DFT results

Calculations on tetragonal Ba$_2$Pd$_7$ZnP$_3$ (No. 119) with DFT-r2SCAN yield a convex hull distance ΔE$_{hull}$ of 46 meV/atom, an atomisation energy per atom of 4.17 eV per atom, a DOS(E$_F$) of 0.48 per eV per atom, an unrenormalized Sommerfeld coefficient γ$_0$ of 14.7 mJ/(mol K²) and a theoretical density of 8.10 g/cm^3.
With PBEsol+DMFT, we obtain for Co2CuIn2 (I4/mmm) (+2.4% uniaxial strain along [100], other dimensions held) an electronic specific heat coefficient C$_{el}$/T of 97.60 mJ/(mol K²).
Calculations on trigonal PtAs (No. 164) with r²SCAN, harmonic, at constant volume yield a lattice specific heat at 298 K in the harmonic approximation (r2SCAN) of 47.2 J/(mol K).
Calculations on tetragonal Co$_3$GaAl$_2$ (No. 139) (I4/mmm chemical order, 67% hetero-pairs) with PBEsol+DMFT yield an electronic specific heat coefficient C$_{el}$/T of 7.008 mJ/(mol K²).
With r²SCAN+rVV10, we obtain for monoclinic Sr$_3$Pd$_2$Bi$_4$ (No. 12) a convex hull distance ΔE$_{hull}$ of 62 meV/atom, an atomisation energy per atom of 3.52 eV per atom, a DOS(E$_F$) of 0.21 per eV per atom, an unrenormalized Sommerfeld coefficient γ$_0$ of 4.50 mJ/(mol K²), a theoretical density of 7.88 g/cm^3 and a formation energy with SOC of -0.731 eV per atom.
Calculations on Ru (Fm-3m) with PBEsol+DMFT yield an electronic specific heat coefficient C$_{el}$/T of 3.143 mJ/(mol K²). Experiment gives Ru (P63/mmc) a Sommerfeld coefficient of 2.95 mJ/(mol K²) (from 1.5 to 4 K, from the heat capacity).
With PET-OMat, harmonic, at constant volume, on a structure that the potential relaxed and DFT didn't, we obtain for PdInF5 (C2221) a lattice specific heat C$_v$ at 298 K (harmonic phonons, ML potential) of 154.7 J/(mol K).
Calculations on orthorhombic Mg$_5$PdIn$_6$ (No. 71) with DFT-r2SCAN yield a convex hull distance ΔE$_{hull}$ of 52 meV/atom, an atomisation energy per atom of 2.44 eV per atom, a DOS(E$_F$) of 0.37 per eV per atom, an unrenormalized Sommerfeld coefficient γ$_0$ of 10.4 mJ/(mol K²) and a theoretical density of 5.89 g/cm^3.
Calculations on amorphous B36N27H21Si16 at 2.786 g/cm³ with r²SCAN+rVV10 (remark: a learned potential made the glass; the glass is under strong stress) yield a phonon contribution to the entropy at room temperature of 0.843 k_B per atom and a ZPE of 157 meV/atom.
Calculations on cubic NaLuCu$_6$O$_8$ (No. 200) with harmonic phonons (r²SCAN+U, with PBEsol+U's Born charges) yield a first phononic bandgap edge ratio f$_{upper}$/f$_{lower}$ from r2SCAN+U (1 when there is no gap) of 1, a r2SCAN+U ZPE of 59.7 meV/atom, a r2SCAN+U vibrational entropy S$_{vib}$ at 298 K of 326 J/(mol K) and a phonon heat capacity at 298 K in the harmonic approximation (r2SCAN+U) of 320 J/(mol K).
Calculations on tetragonal Ti$_4$AuIn$_3$ (No. 123) with PBEsol+DMFT yield an electronic specific heat coefficient C$_{el}$/T of 24.856 mJ/(mol K²).
Calculations on Ca2Rh4ZnSb3 (P-4m2) with DFT-r2SCAN yield a convex hull distance ΔE$_{hull}$ of 38 meV/atom, an atomisation energy per atom of 4.24 eV per atom, a DOS(E$_F$) of 0.52 per eV per atom, an unrenormalized Sommerfeld coefficient γ$_0$ of 12.2 mJ/(mol K²), a theoretical density of 7.58 g/cm^3 and a formation energy with SOC of -0.732 eV per atom.
With DFT-r2SCAN, we obtain for monoclinic Hf$_4$Ir$_3$Pd (No. 6) a convex hull distance ΔE$_{hull}$ of 21 meV/atom, an atomisation energy per atom of 7.31 eV per atom, a DOS(E$_F$) of 0.73 per eV per atom, an unrenormalized Sommerfeld coefficient γ$_0$ of 13.68 mJ/(mol K²), a theoretical density of 16.04 g/cm^3 and a formation energy with SOC of -0.950 eV per atom.
Calculations on monoclinic Mg$_5$CdS$_6$ (No. 12) with DFT-r2SCAN yield a vibrational entropy at 50 K of 18 J/(mol K), a vibrational entropy at 100 K of 84 J/(mol K), a vibrational entropy at 200 K of 224 J/(mol K), a vibrational entropy at 298 K of 328 J/(mol K), a vibrational entropy at 600 K of 527 J/(mol K) and a vibrational entropy at 1000 K of 678 J/(mol K).
Calculations on orthorhombic NbReSi (No. 46) with DFT-r2SCAN yield a convex hull distance ΔE$_{hull}$ of 0.0 meV/atom, an atomisation energy per atom of 6.79 eV per atom, a DOS(E$_F$) of 0.43 per eV per atom, an unrenormalized Sommerfeld coefficient γ$_0$ of 3.03 mJ/(mol K²), a theoretical density of 11.36 g/cm^3 and a formation energy with SOC of -0.553 eV per atom.
With DFT-r2SCAN, we obtain for tetragonal Ba$_2$Au$_3$ZnSn$_4$ (No. 115) a convex hull distance ΔE$_{hull}$ of 0.0 meV/atom, an atomisation energy per atom of 3.49 eV per atom, a DOS(E$_F$) of 0.37 per eV per atom, an unrenormalized Sommerfeld coefficient γ$_0$ of 8.6 mJ/(mol K²), a theoretical density of 8.94 g/cm^3 and a formation energy with SOC of -0.615 eV per atom.
With r²SCAN+U, we obtain for rhombohedral Cu$_3$Co$_9$O$_{16}$ (No. 160) a convex hull distance ΔE$_{hull}$ of 22 meV/atom, a DOS(E$_F$) of 0.16 per eV per atom, an unrenormalized Sommerfeld coefficient γ$_0$ of 10.6 mJ/(mol K²) and a theoretical density of 6.13 g/cm^3.
Calculations on CoCO3 (Pnma) with r²SCAN+U yield a vibrational entropy at 50 K of 3.5 J/(mol K), a vibrational entropy at 100 K of 17.0 J/(mol K), a vibrational entropy at 200 K of 50.0 J/(mol K), a vibrational entropy at 298 K of 77.5 J/(mol K), a vibrational entropy at 600 K of 141.0 J/(mol K) and a vibrational entropy at 1000 K of 197.0 J/(mol K). Experimentally, CoCO3 (MgCO3 type, R-3c) has a standard entropy of 21.2 cal/(mol K) (298 K).
Calculations on orthorhombic Zr$_5$Pd (No. 65) with DFT-r2SCAN yield a convex hull distance ΔE$_{hull}$ of 84 meV/atom, an atomisation energy per atom of 5.59 eV per atom, a DOS(E$_F$) of 1.09 per eV per atom, an unrenormalized Sommerfeld coefficient γ$_0$ of 15.36 mJ/(mol K²) and a theoretical density of 7.27 g/cm^3.
With DFT-r2SCAN, we obtain for YMn2GeC (Cmcm) a convex hull distance ΔE$_{hull}$ of 33 meV/atom, an atomisation energy per atom of 4.87 eV per atom, a DOS(E$_F$) of 0.46 per eV per atom, an unrenormalized Sommerfeld coefficient γ$_0$ of 5.45 mJ/(mol K²) and a theoretical density of 6.26 g/cm^3.
Calculations on orthorhombic HfMoB$_2$ (No. 38) (cell parameters taken from TaMoB$_2$) with PBEsol+DMFT yield an electronic specific heat coefficient C$_{el}$/T of 1.316 mJ/(mol K²).
Calculations on tetragonal V$_3$MoFe$_2$ (No. 123) with DFT-r2SCAN yield a convex hull distance ΔE$_{hull}$ of 57 meV/atom, an atomisation energy per atom of 4.89 eV per atom, a DOS(E$_F$) of 0.73 per eV per atom, an unrenormalized Sommerfeld coefficient γ$_0$ of 10.38 mJ/(mol K²) and a theoretical density of 7.51 g/cm^3.
With DFT-r2SCAN, we obtain for orthorhombic CaB$_5$O$_7$F$_3$ (No. 36) a C$_v$(50 K) of 30 J/(mol K), a C$_v$(100 K) of 80 J/(mol K), a C$_v$(200 K) of 158 J/(mol K), a C$_v$(298 K) of 218 J/(mol K), a C$_v$(600 K) of 320 J/(mol K) and a C$_v$(1000 K) of 365 J/(mol K).
Calculations on cubic HoPt$_4$In (No. 216) with DFT-r2SCAN (remark: 4f levels left out) yield a convex hull distance ΔE$_{hull}$ of 84 meV/atom, a DOS(E$_F$) of 0.58 per eV per atom, an unrenormalized Sommerfeld coefficient γ$_0$ of 8.22 mJ/(mol K²), a theoretical density of 16.23 g/cm^3 and a formation energy with SOC of -0.852 eV per atom.
With r²SCAN+rVV10, we obtain for monoclinic Ce$_4$N$_2$Te$_3$ (No. 12) a convex hull distance ΔE$_{hull}$ of 21 meV/atom, an atomisation energy per atom of 5.63 eV per atom, a DOS(E$_F$) of 0.66 per eV per atom, an unrenormalized Sommerfeld coefficient γ$_0$ of 14.04 mJ/(mol K²), a theoretical density of 6.60 g/cm^3 and a formation energy with SOC of -1.795 eV per atom.
Calculations on monoclinic CuRhO$_2$ (No. 12) with DFT-PBEsol yield an α$_V$/3 (300 K) of 4.046 10⁻⁶/K, an average Grüneisen parameter at room temperature of 0.787, a Cp (300 K) of 74.76 J/(mol K) and a S_298.15 of 79.72 J/(mol K).
Calculations on rhombohedral CaScIn$_4$O$_8$ (No. 160) with DFT-r2SCAN yield a convex hull distance ΔE$_{hull}$ of 91 meV/atom, an atomisation energy per atom of 5.03 eV per atom, a DOS(E$_F$) of 0.13 per eV per atom, an unrenormalized Sommerfeld coefficient γ$_0$ of 4.2 mJ/(mol K²) and a theoretical density of 5.67 g/cm^3.
Calculations on monoclinic VFe$_2$Pd$_6$ (No. 12) with DFT-r2SCAN yield a convex hull distance ΔE$_{hull}$ of 41 meV/atom, an atomisation energy per atom of 4.48 eV per atom, a DOS(E$_F$) of 0.74 per eV per atom, an unrenormalized Sommerfeld coefficient γ$_0$ of 15.84 mJ/(mol K²) and a theoretical density of 10.33 g/cm^3.
Calculations on cubic LaRuSn$_3$ (No. 223) with DFT-r2SCAN yield a convex hull distance ΔE$_{hull}$ of 0.0 meV/atom, an atomisation energy per atom of 4.57 eV per atom, a DOS(E$_F$) of 0.54 per eV per atom, an unrenormalized Sommerfeld coefficient γ$_0$ of 6.35 mJ/(mol K²), a theoretical density of 8.36 g/cm^3 and a formation energy with SOC of -0.564 eV per atom.
With PBEsol+DMFT, we obtain for orthorhombic SiCoGe (No. 62) (under uniaxial strain of +2% in the [010] direction) an electronic specific heat coefficient C$_{el}$/T of 5.697 mJ/(mol K²).
With PBEsol+DMFT, we obtain for Ti2Co3Ni2Al3 (P4mm) an electronic specific heat coefficient C$_{el}$/T of 31.37 mJ/(mol K²).
Calculations on Ni2Ga with In on 2 of 8 Ga sites with DFT-r2SCAN (remark: it fails the test of stability) yield a relative formation volume ΔV$_f$/V$_{elements}$ of -15.0 %, an energy of formation ΔE$_f$ of -0.249 eV/atom and an energy relative to the lowest-energy decomposition products of 0.048 eV/atom.